Calculated properties

Ca-Cd compound Ca₅Cd (C2/m, no. 12) / GGA-PBEsol / formation energy from the elements -0.10 eV per atom
lutetium selenide Lu₂Se (P6₃/mmc, no. 194) / r²SCAN / modulus of rigidity (G) 45 GPa / Young's modulus of elasticity 111 GPa
PbCrO(BO₃) (Pnma, no. 62), 600 K / r2SCAN+U / κ-weighted median phonon group velocity for transport along the least conductive direction 1.5 km/s / median lifetime of phonons carrying heat along the worst-conducting direction 13 ps
niobium germanide NbGe (P2₁3, no. 198), (201) surface / GGA-PBEsol / vacuum work function 4.30 eV
Ba-La-Zn compound Ba₂LaZn (P4mm, no. 99) / r²SCAN / formation energy from the elements -0.10 eV per atom
silver magnesium tin sulfide Ag₂MgSnS₄ (P4̄2m, no. 111) / HSE / high-frequency dielectric constant 5.36 / refractive index (RI) 2.32 / birefringence δ 0.108 / normal-incidence reflectivity from ε∞ 0.158 / electronic contribution to the polarizability 27.0 Å³ per formula unit
Ca₄TeSI₂ (P2/m, no. 10), lattice parameters set to Ba₄TeSI₂ values / GGA-PBEsol (remark: without LO-TO splitting) / highest-frequency Γ mode without LO–TO splitting 192 cm-1
In5As3Se3 (Pmm2) / r2SCAN+rVV10 shifted to the HSE06 gap / calculated E_onset − Eg 0.40 eV / direct absorption onset at α = 10 μm⁻¹ 2.47 eV / direct absorption coefficient at 589 nm 7.5 per μm / ideal solar cell efficiency for a 0.5 μm thick absorber with direct absorption only 21.5 %
zinc thallium tin arsenide ZnTl₂SnAs₄ (I4̄2m, no. 121) / HISS / V/N 27.2 Å³/atom
Zn-Pt-Ag compound Zn₂PtAg (P4/mmm, no. 123) / SevenNet-l3i5 (machine-learned potential) / formation energy from the elements -0.32 eV per atom
Zr-Rh-Zn compound ZrRh₂Zn (P4/mmm, no. 123) / r²SCAN / abs. cross section per particle volume (small sphere in water, 400–700 nm) 8.9 μm²/μm³ / abs. cross section per particle volume (small sphere in water, 700–1350 nm) 2.7 μm²/μm³
PuCuSbH (P3m1, no. 156) / r2SCAN shifted to the HSE06 gap / n∞ 4.42 / high-frequency dielectric constant 19.6 / refractive index at 589 nm 3.86 / static electronic birefringence 0.483 / birefringence at 589 nm 0.629 / direct absorption onset at α = 1 μm⁻¹ 1.02 eV
CoSn(BO3)2 (R-3), at 300 K / r2SCAN+U / cubic anharmonic force as a percentage of the harmonic force at classical thermal displacements 13 / four-phonon percentage of the total scattering rate of heat-carrying phonons 4 / 100 × κC/(κP + κC) 2
Ca2Au3Ga (R-3m) / SevenNet-l3i5 (machine-learned potential) / elastic stiffness c44 11.10 GPa / ν (Hill average) 0.391 / isotropic aggregate VP 3.007 km/s / transverse wave speed cT in a polycrystalline solid 1.274 km/s / elastic Debye temperature θD 154.6 K
Na2SrP4O12 (P4/nbm), at 600 K / r²SCAN / upper cut-off frequency enclosing 50% of the integrated spectral thermal conductivity κ(ω) 90 cm-1 / upper cut-off frequency enclosing 90% of the integrated spectral thermal conductivity κ(ω) 789 cm-1
YHfNi (P4/nmm) / r²SCAN / mean net atomic charge of Y from Bader analysis 1.39 e / mean net atomic charge of Hf from Bader analysis 1.03 e / mean net atomic charge of Ni from Bader analysis -2.41 e
Ca-Pd-Bi compound Ca₂Pd₂Bi (Immm, no. 71) / r2SCAN+rVV10 / calculated density 7.21 g cm⁻³ / E_compound − E_competing phases 50 meV/atom / energy of cohesion 3.96 eV per atom / Fermi-level density of states 0.35 per eV per atom
Hf₂GeSiO₈ (I4̄, no. 82), (001) biaxial strain, ε = +1.5% / SCAN (remark: doubtful) / hole conductivity effective mass (directional harmonic mean) 1.552 m0
Ho4Co3Ga16 (P4/mmm) / r²SCAN / colour parameter L* 80 / color coordinate a* 0.00 / CIELAB b* (+ yellow, − blue) 0.00 / chroma in the CIE L*a*b* colour space 0.00
B₅N₃P₂ (Imm2, no. 44) / HSE / calculated min. direct gap 0.989 eV
A-type La₂O₃ / PBEsol+D3(BJ) / V/N 15.5 Å³/atom [lab value: La2O3 (Ia-3): volume = 18.62 Å³/atom (diffraction)]
TlHP₂O₇ (P2₁/c, no. 14) / HSE / calculated bandgap energy 3.79 eV
BaY₂Si₃O₁₀ (P2₁/m, no. 11), p-type conduction / HSE06+SOC (remark: The holes are so heavy that they may hop rather than move in bands, which the calculation assumes) / Seebeck coefficient at 300 K and a carrier concentration of 1e+18 cm⁻³ 718 uV/K / Seebeck coefficient at 300 K and a carrier concentration of 1e+19 cm⁻³ 519 uV/K / Seebeck coefficient at 300 K and a carrier concentration of 1e+20 cm⁻³ 322 uV/K / Seebeck coefficient at 300 K and a carrier concentration of 1e+21 cm⁻³ 127 uV/K
LaCr(PO₄)₂ (P3̄, no. 147) / r2SCAN+U / formation energy from the elements -2.91 eV per atom